Calculated properties

crystal & symmetry & system & experimental value & functional & remark & result \\
\hline
Ag2BaGeSeS3 & P1 & - & - & r²SCAN+rVV10 & - & vibrational free energy (50 K) 28 meV/atom; vibrational free energy (100 K) 22 meV/atom; vibrational free energy (200 K) -3 meV/atom; vibrational free energy (298 K) -38 meV/atom; vibrational free energy (600 K) -189 meV/atom; vibrational free energy (1000 K) -449 meV/atom \\
Pr3Si6N11 & P4bm & - & - & DFT (r2SCAN) & - & vibrational free energy (50 K) 95 meV/atom; vibrational free energy (100 K) 94 meV/atom; vibrational free energy (200 K) 89 meV/atom; vibrational free energy (298 K) 77 meV/atom; vibrational free energy (600 K) 12 meV/atom; vibrational free energy (1000 K) -125 meV/atom \\
ScGe in contact with CdS(000-1) & - & - & - & DFT (r2SCAN) & - & interface energy -1.40 J/m² \\
Ti-Rh-Cu-Sn compound TiRhCuSn & F-43m & - & - & hybrid DFT (HSE06) & - & lowest optical phonon at the zone centre (negative if imaginary) 114.2 cm⁻¹ \\
barium nickel scandium telluride BaNiScTe3 & C2/m & - & - & r²SCAN+rVV10 & - & sizes of spin moments (with spin-orbit coupling, Ni) 0.73 μB \\
barium platinum antimonide BaPtSb & I41md & - & - & r²SCAN+rVV10 & - & states at Fermi level with spin-orbit coupling 0.50 per eV per atom \\
strontium gallium germanide Sr2Ga2Ge & C2/m & (010) face, 6.3 Å film & - & hybrid DFT (HSE06) & - & work function 3.0 eV \\
lanthanum yttrium lutetium oxide LaY2LuO6 & P3m1 & -1.5% biaxial strain in the (0001) plane & - & DFT (r2SCAN) & - & lowest optical phonon at the zone centre (negative if imaginary) 66.95 cm⁻¹; mean electronic relative permittivity 4.250; long-wavelength refractive index (mean over directions) 2.062; birefringence (extraordinary less ordinary index) -0.054 \\
indium protactinium bromide InPaBr6 & C2/m & - & - & r²SCAN+rVV10 & - & field gradient Vzz (In) -2.57 ×10²¹ V/m²; field gradient's asymmetry (In) 0.13; quadrupole coupling size (In) 47.9 MHz; highest NQR line (In) 7.97 MHz; field gradient Vzz (Pa) -5.93 ×10²¹ V/m²; field gradient's asymmetry (Pa) 0.27 \\
W-Mo-Ni compound WMoNi4 & Pmmm & - & - & DFT (r2SCAN) & - & theoretical band gap 0.0 eV \\
Sr3Mn2O7 & I4/mmm & - & - & r²SCAN+U and PBEsol+U & - & static permittivity 32 \\
Ag2GaBO4 & I-4 & - & - & hybrid DFT (HSE06) & - & lowest optical phonon at the zone centre (negative if imaginary) 74.55 cm⁻¹ \\
magnesium chromium oxide MgCr2O4 & Fd-3m & - & volume = 10.33 Å³/atom (diffraction) & DFT (PBEsol) & - & volume 10 Å³/atom \\
AlAsSe4 & C2/c & - & - & r²SCAN+rVV10 & - & elastic constant (C11) 23.2 GPa; elastic constant (C12) 4.8 GPa; elastic constant (C13) 4.2 GPa; elastic constant (C22) 79.7 GPa; elastic constant (C23) 1.8 GPa; elastic constant (C33) 20.0 GPa \\
Mg5ZrAu6 & Immm & - & - & DFT (r2SCAN) & - & unscreened plasma energy of free electrons 5.18 eV; least unscreened plasma energy over polarisations 4.23 eV; lowest plasmon 9.67 eV; plasmonic quality −ε1/ε2 at 633 nm 1.0; sunlight absorbed by an opaque piece 25 %; daylight through a 10 nm film 25 % \\
trigonal Pr2O2S(0001)/rhombohedral CuInO2(01-12) junction & - & - & - & r²SCAN+rVV10 with HSE06 band edges & 4f levels left out & valence offset (film less substrate) -0.702 eV; conduction offset (film less substrate) 1.49 eV \\
BiAgOS & P4/nmm & holes & - & r²SCAN + spin-orbit coupling & The undoped crystal's own electrons and holes change the coefficient by 10 μV/K or more up to 10¹⁸ per cm³ at 600 K and up to 10¹⁹ at 900 K, and the second set's often at heavier doping and lower temperature too. Those values, of which some even have their sign reversed, hang on the gap, and on giving electrons and holes the same relaxation time. r2SCAN usually makes a gap too narrow. HSE06 gives these bands a gap of 1.12 eV & highest power factor over relaxation time (300 K) 19 ×10¹⁰ W/(m K² s); highest power factor over relaxation time (600 K) 44 ×10¹⁰ W/(m K² s); highest power factor over relaxation time (900 K) 62 ×10¹⁰ W/(m K² s) \\
Sr2Ba2SeSTe2 & Pm & 2 + 2 superlattice & - & hybrid DFT (HSE06) & - & theoretical band gap 2.4 eV \\
lanthanum manganese iridium arsenide La2MnIr3As4 & P-4m2 & - & - & DFT (r2SCAN) & - & quadrupole coupling size (Mn) 3.58 MHz; highest NQR line (Mn) 1.06 MHz \\
Ag2SiTe3 & Cc & - & - & DFT (r2SCAN) & - & powder d 239 pm/V; largest d with pump and harmonic polarised alike 406 pm/V; Miller ratio 0.255 pm/V \\
C13H14N2O2S & P21 & - & - & r²SCAN+rVV10 shifted to the HSE06 gap & - & refractive index at long wavelengths 1.77; electronic permittivity 3.15; refractive index at 589 nm 1.82; birefringence at long wavelengths 0.367; birefringence at 589 nm 0.428; Abbe number 21 \\
SrGeN & P4/nmm & - & - & DFT (PBEsol) & - & bulk modulus 72 GPa \\
CsNbO3 & P4mm & on the lattice of TlNbO3 & - & TASK & - & theoretical smallest direct gap 3.628 eV \\
FeRhSe2 & P-4m2 & - & - & r²SCAN+rVV10 & - & theoretical layer band gap 0.00 eV \\